Simulation summary

Formula & Space group & System & Method & Remark & Result & experiment \\
\hline
TaSeS & R3m, rhombohedral & - & r2SCAN+rVV10 & - & Ta 5d projected DOS at the Fermi level (states/eV per Ta atom) 1.14; Se 4p projected DOS at the Fermi level (states/eV per Se atom) 0.12; S 3p projected DOS at the Fermi level (states/eV per S atom) 0.21 & - \\
Tl2CdGeTe4 & I-42m & - & r2SCAN + spin-orbit coupling & The undoped crystal's own electrons and holes change the coefficient by 10 μV/K or more up to 10¹⁹ per cm³ at 600 K and up to 10¹⁹ at 900 K, and the second set's often at heavier doping and lower temperature too. Those values, of which some even have their sign reversed, hang on the gap, and on giving electrons and holes the same relaxation time. r2SCAN usually makes a gap too narrow. HSE06 gives these bands a gap of 0.59 eV & intrinsic electrical conductivity in the a direction divided by the relaxation time at room temperature 0.0010 ×10¹⁸ per Ω m s; intrinsic electrical conductivity in the a direction divided by the relaxation time at 600 K 0.14 ×10¹⁸ per Ω m s; intrinsic electrical conductivity in the a direction divided by the relaxation time at 900 K 0.92 ×10¹⁸ per Ω m s; σcc/τ at zero doping and T = 300 K 0.00068 ×10¹⁸ per Ω m s; σcc/τ at zero doping and T = 600 K 0.095 ×10¹⁸ per Ω m s; σcc/τ at zero doping and T = 900 K 0.64 ×10¹⁸ per Ω m s & - \\
cubic LiF(100)/orthorhombic FeP2(101) & - & - & r2SCAN+rVV10 & - & work of separation 0.390 J/m^2; shortest distance across the interface 2.89 Å; interfacial dipole energy -0.742 eV & - \\
Nb2RuPd & P4/mmm, tetragonal & - & r2SCAN & - & volume-normalized absorption cross section of a small nanosphere in water (400–700 nm) 10 μm²/μm³; volume-normalized absorption cross section of a small nanosphere in water (700–1350 nm) 4.3 μm²/μm³ & - \\
Sc5Bi2Sb2 & Cmce, orthorhombic & - & r2SCAN & - & 5s-projected electron count per Sb site in the occupied bands 1.6; centre of gravity of the occupied Sb 5s states with respect to the Fermi energy -10.27 eV; 5p-projected electron count per Sb site in the occupied bands 3.9; centre of gravity of the occupied Sb 5p states with respect to the Fermi energy -3.57 eV & - \\
Ti8AlBi2 & C2/m, monoclinic & - & r2SCAN & - & Ti 3d projected DOS at the Fermi level (states/eV per Ti atom) 0.62; Al 3p projected DOS at the Fermi level (states/eV per Al atom) 0.11; Bi 6s projected DOS at the Fermi level (states/eV per Bi atom) 0.016; Bi 6p projected DOS at the Fermi level (states/eV per Bi atom) 0.11 & - \\
LaPtSbO6 & P312, trigonal & - & r2SCAN & - & centre wavenumber of the strongest Raman band 678 1/cm; area fraction of the most intense Raman line in per cent 40; absolute Raman efficiency of the dominant peak 370 ×10⁻⁹ per cm per sr; Raman scattering efficiency dS/dΩ summed over all modes 950 ×10⁻⁹ per cm per sr; Tr(ε∞)/3 4.53 & - \\
Ti2Ta2AlC3 & P6_3/mmc, hexagonal & - & r2SCAN & - & first-step aluminum uptake by weight of starting material 10.4 % & - \\
Cd3ZnSe3Te & Cm & -0.75% uniaxial strain along [100] & MGGAC & - & calculated lowest direct bandgap 1.676 eV & - \\
Ca3Ga3Si & C2/m, monoclinic & - & r2SCAN & - & plasma energy 2.60 eV; rms Fermi velocity ⟨v_F²⟩^(1/2) 3.37 ×10⁵ m/s; product of resistivity and mean free path 27.7 ×10⁻¹⁶ Ω m²; min. plasma freq. 1.57 eV; ωp,max 3.82 eV; figure of merit ρλ along the optimal transport axis 14.6 ×10⁻¹⁶ Ω m² & - \\
Co2Ga5 & P6_3/mmc, hexagonal & - & r2SCAN & - & DOS at EF 0.12 per eV per atom & - \\
KNb3O8 & Cmcm & on the r2SCAN structure & DD-r2SCANH with spin-orbit coupling & - & calculated bandgap 5.28 eV & optical gap = 3.7 eV (at an unstated temperature, on a powder) \\
21R-silicon carbide & R3m, rhombohedral & point defect V_C, 3a site (0, 0, 0.13), most favorable growth conditions for the defect & r2SCAN with HSE06 band edges & - & formation energy with the Fermi level at midgap 3.19 eV & - \\
tetragonal germanium dioxide & - & point defect F_O & HSE06 & shallow levels aren't counted & equilibrium charge state over the whole gap 1 e & - \\
Pd3Pt3Ge8 & P2/m, monoclinic & - & PBEsol & - & formation energy from the elements -0.37 eV/atom & - \\
Sc6BiP2Se3 & C2/m & - & r2SCAN & - & mean imaginary dielectric constant ε₂ due to interband transitions at wavelengths of 800 to 2500 nm 17 & - \\